Computed values

Within r²SCAN with HSE06 band edges, a K-for-Ba substitution (K(Ba)) in BaPd(SO₄)₂ in C2/m, #12 (at the chemical potential limit most favorable to the defect) (remark: further charges may be stable) is found to have a defect formation enthalpy with the Fermi energy at midgap of 0.04 eV.
Ba₃SeS₂ in C2/c, #15 was studied in r²SCAN+rVV10, where its formation energy equals -2.42 eV per atom.
Within r²SCAN+rVV10, Sr₂MgP₂ in Cmc2₁, #36 is found to have an electron effective mass m* of 0.41 m₀.
HoB2 in P6/mmm was studied in r2SCAN, where its λep equals 0.43, its relative contribution of the three lowest phonon branches to λ equals 46 %, its critical temperature for superconductivity with the 4f electrons treated as nonmagnetic equals 0.92 K, its anisotropic superconducting Tc neglecting 4f magnetic moments equals 1.1 K, its Tc (McMillan, no 4f moments) equals 1.2 K and its Tc (Allen-Dynes, no 4f moments) equals 1.2 K.
Within r2SCAN, FeNi₄Pd in C2/m, #12 is found to have a formation energy of -0.05 eV per atom.
Within r2SCAN, TiNiAs₂ in Pnma, #62 is found to have a reflectivity at 450 nm of 47 %, a reflectivity at 550 nm of 48 %, a reflectivity at 633 nm of 49 % and a reflectivity at 650 nm of 49 %.
Within r2SCAN, NiAs-type CoSe in P63/mmc is found to have a log-log slope of magnetic moment versus volume of 1.55 and a bulk modulus B of 97.9 GPa.
MgTi₂Rh in P4mm, #99 (external pressure of 6 GPa) was studied in HISS, where its lowest q = 0 optical phonon frequency ν_opt (minus sign if imaginary) equals 175.5 1/cm.
RbHg₂I in Cmcm, #63 was studied in r²SCAN+rVV10, where its I NQCC (absolute value) equals 9.28 MHz and its highest NQR transition frequency for I equals 2.63 MHz.
Nb₃Al₅ in Cmmm, #65 was studied in MS2, where its calculated VBM–CBM gap equals 0.00 eV.
CsGdCdTe3 in Cmcm was studied in r²SCAN+rVV10, where its E_hull equals 0.0 meV per atom, its cohesion energy equals 3.61 eV per atom, its D_calc equals 5.83 g/cc and its formation energy with SOC equals -1.289 eV per atom. Experimentally, CsGdCdTe3 (Cmcm) has a density of 5.829 g/cm³ (orthorhombic, calculated from X-ray cell).
Within rVV10, Sr in Fm-3m, #225 is found to have a P-wave velocity of 2.86 km s⁻¹, a transverse speed of sound of 1.61 km s⁻¹ and a θD of 132 K. When it is measured, the longitudinal speed of sound is 2780 m/s (α (Cu type, fcc)), the transverse speed of sound is 1.45 km/s and the Debye temperature is 150 K (fcc).
Within r²SCAN with HSE06 band edges, largely disordered NiTa on top of HfO₂, with 4.5 O/nm² at the interface (remark: a learned potential made the glass; doubtful) is found to have a p-type barrier height of 3.883 eV.
Within r2SCAN, NiCuAl in P4mm, #99 is found to have a calculated VBM–CBM gap of 0.00 eV.
Sr3SnH2 in Cmcm was studied in r²SCAN+rVV10, where its splitting of the top two valence bands equals 0.16 eV.
Within r2SCAN, CaYNi4In2 in Pmm2 is found to have a (ρλ)_max (worst transport axis) of 17.3 ×10⁻¹⁶ Ω m².
BaSi₂P₂ in P4₂mc, #105 was studied in r²SCAN + SOC (remark: The undoped crystal's own electrons and holes change the coefficient by 10 μV/K or more up to 10¹⁸ per cm³ at 900 K, and the second set's often at heavier doping and lower temperature too. Those values hang on the gap, and on giving electrons and holes the same relaxation time. r2SCAN usually makes a gap too narrow. HSE06 gives these bands a gap of 1.33 eV), where its 600 K conductivity-to-relaxation-time ratio (undoped) equals 0.00052 ×10¹⁸ per Ω m s and its 900 K conductivity-to-relaxation-time ratio (undoped) equals 0.021 ×10¹⁸ per Ω m s.
K3Tl3MnO8 in R-3m was studied in r²SCAN + SOC, where its magnetocrystalline anisotropy energy per unit volume equals 0.074 MJ/m³ and its magneto-crystalline anisotropy energy E_MCA equals 0.11 meV per magnetic atom.
TlCoNpS₃ in Cmcm, #63 was studied in r2SCAN, where its Np 5f electron count per atom (filled states) equals 4.0, its occupied Np 5f band center relative to the valence band maximum equals -1.12 eV, its S 3p electron count per atom (filled states) equals 4.5 and its occupied S 3p band center relative to the valence band maximum equals -3.36 eV.
Within LDA+U, Ba₃TiSn₂O₉ in P-3m1, #164 is found to have a mean atomic volume of 13.4 A^3/atom.
A Mg-for-Tb substitution (Mg(Tb)) in Rb₂TbYO₄ in P-3m1, #164 was studied in HSE06 (remark: further charges may be stable; 4f levels left out), where its transition level ε(−1/+1) measured from the VBM equals 1.05 eV and its transition level ε(−1/+1) measured down from the CBM equals 4.26 eV.
An I-for-Te substitution (I(Te)) in Zr₆RuTe₂ in P31m, #157 (sublattice concentration 1/6) was studied in HSE06, where its ΔE_sub equals 1.86 eV.
NaSrCeBr₆ in P-31c, #163 was studied in r²SCAN+U, where its opposite-spin valence band edge below the VBM equals 1.26 eV and its opposite-spin conduction band edge above the CBM equals 0.86 eV.
Er at the In position in In2TiO5 in No. 62 (site 4c at 0.1 0.25 0.08, in the growth that favours it most) was studied in r²SCAN with HSE06 band edges (remark: further charges may be stable), where its formation energy at the VBM for charge state 0 equals 0.20 eV.